Calculated properties

HgSr₂F₆ [#71] | r2SCAN | ω_max(Γ) without LO-TO splitting 350 cm^-1 | frequency of the most intense Raman mode in the 120–400 cm⁻¹ range 350 cm^-1 | scattering efficiency S of the strongest band at Raman shifts from 120 to 400 cm⁻¹ 32.9 10⁻⁹ per cm and steradian | total Raman efficiency S_tot in the 120–400 cm⁻¹ window without LO lines 105.8 10⁻⁹ per cm and steradian | area of the most intense Raman band in the 120–400 cm⁻¹ range as a percentage of the full-spectrum area 22 %
RuTiCN [#156] | WC | heat of formation -0.4 eV per atom
IrCoNa₂S₄ [#12] | r²SCAN+rVV10 | heat of formation -0.8 eV per atom
K4Cu2Te5 [Imm2], compare: mixture | RPBE | volume V from the Hammer–Hansen–Nørskov functional (RPBE) 35.58 Å³/atom | formation energy computed using the RPBE functional -0.631 eV per atom
IrTe₃ [#167] | r²SCAN with spin-orbit coupling | r2SCAN+SOC band gap 0.00 eV | r2SCAN topological gap 0.00 eV
ZnHgSe₂ (11-20) [#156], 4.1 Å slab | SevenNet-l3i5 (machine-learned potential) | γ_surf 0.1 J m-2
CuBa₂O₂Br [#166], using the Ba₂CuO₂Cl cell parameters | LDA | theoretical band gap 2.1 eV
grossite monocalcium dialuminate | r²SCAN+rVV10 | calculated density 2.92 g/cm³ | E_compound − E_competing phases 29 meV/atom | cohesive energy of the solid 6.44 eV per atom [lab value: density 2.91 g/cm³ (293 K)]
Sn₂GeS₂Se₄ [#8], 2D form, 2 layers thick | PET-MAD-S 1.6+D3(BJ) (machine-learned potential) | cleaving energy 0.3 J m-2
IrY₄I₅ [#12] | PBEsol | heat of formation -1.2 eV per atom
AlBP₂ [#160], +1.6% strain along [0001], no Poisson relaxation | PBEsol | theoretical band gap 0.3 eV
Sr2PO3F3 [Cc] | HSE06 | theoretical band gap 7.0 eV
Y2HS2 [P63/mmc] | r²SCAN+rVV10 | heat of formation -1.9 eV per atom
C15 Pt₂La | PBE | calculated density 14.45 g/cm³ | cohesive energy of the solid 6.17 eV per atom | electronic density of states at the Fermi level N(EF) 0.31 per eV per atom
AlReW [#129] | r2SCAN | calculated density 14.82 g/cm³ | E_compound − E_competing phases -25 meV/atom | cohesive energy of the solid 6.63 eV per atom | electronic density of states at the Fermi level N(EF) 0.14 per eV per atom
RbGe₃AsS₅ [#1] | r²SCAN+rVV10 | V/N 25 Å³/atom
YTlS₂ [#166] | PBEsol | Debye temperature ΘD from the average sound velocity 252.3 K
TaLi₂NaSe₄ [#121] | r2SCAN | incompressibility 24 GPa
AlInSb₂ [#115], -1.5% (001) biaxial strain | HSE06 | theoretical Eg^dir 1.355 eV
rock-salt barium monotelluride [#225] | WC | conduction-band effective mass 0.35 m_e
In₄P₃As [#8] | PET-OMat-S (machine-learned potential) | frequency of the lowest Γ-point optical mode (negative values denote imaginary frequencies) 47.76 cm^-1
TiRb₂N₂ [#72] | r²SCAN+rVV10 | V/N 20 Å³/atom
Ca2BrCl3 [Pmn21] | r²SCAN+rVV10 | calculated density 3.15 g/cm³ | cohesive energy of the solid 4.29 eV per atom
AgLuSrTe₃ [#63] | PBEsol | calculated density 7.22 g/cm³
Zn₆SSe₅ [#8] | Stillinger-Weber (force field) (remark: without LO-TO splitting) | maximum zone-center phonon frequency (no LO-TO splitting) 424 cm^-1
KInSn2S6 [C2/m] | HSE06 | theoretical band gap 2.6 eV [lab value: KInSn2S6 (layered SnS2-derived, trigonal, R-3m): band gap 2.17 eV (powder, 300 K, UV-Vis diffuse reflectance)]
PtRuHfSi₂ [#119] | r2SCAN | average DOS within approximately ±0.2 eV of the Fermi level 0.329 states/eV per atom
CrNa₂O₃ [#36] | r2SCAN | heat of formation -2.0 eV per atom
AuTaHf₂ [#123] | the learned potential PET-MAD, at its own relaxed structure and not DFT's | volume after relaxation with a machine learning potential 19.51 Å³/atom | ML-potential energy of formation for structures optimised with the same potential -0.275 eV per atom | formation energy with respect to competing phases, with relaxations and energies from the same ML interatomic potential 61 meV/atom
WTiC [#119] | PBEsol | calculated density 10.68 g/cm³ | mean nearest-neighbour distance 2.041 Å | a 4.223 Å | cell parameter along the c axis 8.497 Å | average distance from the W site to its 3 nearest neighbors 2.076 Å
VPdF₆ [#10] | r²SCAN+U | maximum local magnetic moment 1.24 μ_B | net magnetization 0.00 T | energy gain of the FM state over the most stable alternative spin configuration -47 meV per magnetic atom
LiTaN2 [R-3m] | r²SCAN+rVV10 | calculated density 8.70 g/cm³ | E_compound − E_competing phases 49 meV/atom | cohesive energy of the solid 6.16 eV per atom